Calculations on chalcopyrite zinc germanium diphosphide in I-42d ((001) plane strained biaxially by +1.2%) with MACE-MPA-0 (machine-learned potential) yield a volume of 20.8 Å³/atom. In the lab, unstrained ZnGeP2 (I-42d) shows a volume of 20.05 Å³/atom (diffraction).